[r2SCAN meta-GGA] Sr5Ga2Al3Sn [No. 187]: total DOS at the Fermi energy calculated with SOC = 0.37 per eV per atom
[r2SCAN meta-GGA] MgSn(PO4)2 [C2/m]: dE_g/dP = 21.1 meV/GPa, calculated bandgap volume deformation potential α_V = -1.66 eV, calculated direct-gap volume deformation potential a_V = -1.53 eV, K = 78.8 GPa
[r2SCAN meta-GGA] Ca4AuGa [No. 15]: density of states at the Fermi energy = 0.70 per eV per atom
[r2SCAN+rVV10] neodymium ditelluride [No. 129]: imaginary dielectric function ε_2 (interband only) at 0.5 eV = 4.0, imaginary dielectric function ε_2 (interband only) at 0.75 eV = 1.5, imaginary dielectric function ε_2 (interband only) at 1 eV = 1.4, imaginary dielectric function ε_2 (interband only) at 1.25 eV = 2.1, imaginary dielectric function ε_2 (interband only) at 1.5 eV = 3.0, imaginary dielectric function ε_2 (interband only) at 2 eV = 3.6
[r2SCAN meta-GGA] Rb2CdCr2O8·2H2O [No. 2]: Rb 4p electron count per atom (filled states) = 6.0, occupied Rb 4p band center relative to the valence band maximum = -8.15 eV, Cd 4d electron count per atom (filled states) = 9.9, occupied Cd 4d band center relative to the valence band maximum = -5.90 eV, Cr 3d electron count per atom (filled states) = 3.9, occupied Cr 3d band center relative to the valence band maximum = -3.38 eV
[r2SCAN meta-GGA] BaNi2P8 [Fm-3m]: net magnetic moment μ = 0.0 μB per atom
[r2SCAN+rVV10] IrIn2 [No. 140], (101) surface, 6.4 Å thick film: average DOS within approximately ±0.2 eV of the Fermi level = 0.467 states/eV per atom
[MACE-MPA-0+D3(BJ) (machine-learned potential)] AlIn3P2AsSb [No. 1], +2% uniaxial deformation along [010], cell otherwise fixed: strain energy = 2.899 meV/atom, longitudinal stress in uniaxial tension (+) or compression (−) = 1.714 GPa
[r2SCAN with spin–orbit coupling] CdCl2 [R-3m], holes: Seebeck coefficient α for a doping density of 1e+18/cm³ at 300 K = 786 uV/K, Seebeck coefficient α for a doping density of 1e+19/cm³ at 300 K = 588 uV/K, Seebeck coefficient α for a doping density of 1e+20/cm³ at 300 K = 390 uV/K, Seebeck coefficient α for a doping density of 1e+21/cm³ at 300 K = 195 uV/K
[r2SCAN meta-GGA] ScZr2Fe [No. 71]: maximum spin moment within an atomic sphere = 1.44 μB
[r2SCAN+rVV10] K2TlCdBr6 [P21/c]: average Bader charge of K = 0.86 e, average Bader charge of Tl = 0.88 e, average Bader charge of Cd = 1.07 e, average Bader charge of Br = -0.61 e
[r2SCAN meta-GGA] Ag18FeN6Se5O18 [No. 143], (10-11) surface (remark: may be polar): surface energy per unit area = 0.6 J m-2
[r2SCAN+U] Mg2Cr2O7 [No. 2]: elastic stiffness C44 = 44.6 GPa, elastic stiffness C55 = 56.2 GPa, elastic stiffness C66 = 55.7 GPa, elastic stiffness C14 = 6.7 GPa, elastic stiffness C15 = -6.2 GPa, elastic stiffness C16 = 4.1 GPa
[r2SCAN meta-GGA] corundum-type Mg4Ta2O9, (0001)-plane biaxial strain: +1.5%, cell clamped out of plane: strain energy = 5.696 meV/atom, avg. in-plane stress (+ = tension) = 5.963 GPa
[r2SCAN+U] KMn3FeO8 [No. 8]: m_e* = 4.90 m₀
[r2SCAN meta-GGA] ScHfNi4 [No. 216]: shortest Ni–Ni distance = 2.42 Å, shortest Hf–Ni bond length = 2.84 Å, shortest Sc–Ni bond length = 2.84 Å
[r2SCAN meta-GGA] La2ScNi2 [P4/mbm]: Ni 3d electron count per atom (filled states) = 8.9, E_F-referenced center of mass of the occupied Ni 3d partial DOS = -1.85 eV
[r2SCAN shifted to the HSE06 gap] RbMnAtO6 [P312]: calculated blueshift of the absorption onset from the bandgap = 0.10 eV, threshold energy for direct absorption of 10 per micrometer = 3.18 eV, direct contribution to the absorption coefficient at 589 nm = 0.00 per μm, ideal solar cell efficiency for a 0.5 μm thick absorber with direct absorption only = 8.8 %
[DFT (PBEsol)] MoPtCo [Cmmm]: Debye temperature from elastic constants = 416.9 K
[r2SCAN+rVV10] Tl2Ag2PaSe4 [No. 12]: electron density-of-states effective mass = 0.34 m₀, N_c at 300 K = 5e+18 cm^-3, energy separation to the next conduction band of the same spin = 0.44 eV, hole density-of-states effective mass = 18 m₀, effective valence band density of states (300 K) = 1.8e+21 cm^-3, energy separation to the next valence band of the same spin = 0.93 eV
[r2SCAN meta-GGA] Ge2SeTe, sheet (remark: doubtful: it relaxed to a cell whose proportions differ from the given one's by over 8%): lowest zone-center optical phonon frequency (negative if imaginary) = 68.32 cm-1
[r2SCAN meta-GGA] Y4ScAs5 [No. 87]: shear modulus G = 57.0 GPa, Young's modulus = 139 GPa, Poisson's ratio ν = 0.22, calculated density = 5.39 g/cm³, K = 82.9 GPa, universal anisotropy index A^U = 0.42
[r2SCAN+rVV10] VH2 (111)/Li3As (0001), lattice match 2 (remark: this method failed a lab check: work of separation): interface separation energy = 0.520 J m-2
[r2SCAN meta-GGA] cubic Laves phase LaIr2: relative volume increase due to zero-point motion = 0.20 % of volume, V(300 K) = 19.19 Å3/atom, density ρ at T = 300 K = 15.09 g/cm³, bulk modulus without zero-point or thermal effects = 186 GPa, bulk modulus at 0 K = 184 GPa, bulk modulus at 300 K = 180 GPa [lab value: volume = 18.92 Å³/atom (diffraction)]
[r2SCAN meta-GGA] InSiS3 [P1] (remark: the crystal is unstable): ΔE_rxn for S(s) loss = 1.07 eV per S atom
[HSE06 hybrid DFT] DyCuOSe [P4/nmm], holes: Seebeck coefficient α for a doping density of 1e+18/cm³ at 300 K = 588 uV/K, Seebeck coefficient α for a doping density of 1e+19/cm³ at 300 K = 391 uV/K, Seebeck coefficient α for a doping density of 1e+20/cm³ at 300 K = 201 uV/K, Seebeck coefficient α for a doping density of 1e+21/cm³ at 300 K = 61 uV/K
[r2SCAN+rVV10] Sn3SbTe2 [Immm]: V_zz(Sb) = 7.80 ×10²¹ V/m², asymmetry parameter η of the Sb EFG tensor = 0.09, modulus of the antimony nuclear quadrupole coupling e²Qq/h = 102 MHz, highest-frequency Sb NQR line = 30.7 MHz, V_zz(Te) = 4.41 ×10²¹ V/m², asymmetry parameter η of the Te EFG tensor = 0.49
[PBE0] monoclinic gallia, O_i–H_i pair: pairing energy (energy cost of separating the pair) for (H_i–O_i)^{2+} formed from H_i^{+} + O_i^{+} = -0.24 eV, pairing energy (energy cost of separating the pair) for (H_i–O_i)^{+} formed from H_i^{+} + O_i^{0} = 0.32 eV, pairing energy (energy cost of separating the pair) for (H_i–O_i)^{-} formed from H_i^{+} + O_i^{2-} = 1.80 eV
[r2SCAN meta-GGA] Mg4In5Sn2 [No. 10]: mean Mg Bader volume = 7.7 Å3, mean In Bader volume = 31.8 Å3, mean Sn Bader volume = 37.8 Å3
[r2SCAN meta-GGA] Y4RuZn [No. 15]: plasma energy = 1.96 eV, rms band velocity at the Fermi level = 2.26 ×10⁵ m/s, product of resistivity and mean free path = 31.7 ×10⁻¹⁶ Ω m², lowest Drude plasma frequency = 1.81 eV, largest intraband plasma frequency = 2.12 eV, ρλ product along the best axis = 28.2 ×10⁻¹⁶ Ω m²
[r2SCAN+U+rVV10] CoSn2F6·6H2O [No. 2]: ΔE_hull = 0.0 meV/atom, calculated density = 3.02 g/cm³, formation energy per atom including spin-orbit coupling = -1.530 eV/atom
[r2SCAN meta-GGA] Ca3Rh2Si4 [No. 12]: elastic stiffness C46 = -0.2 GPa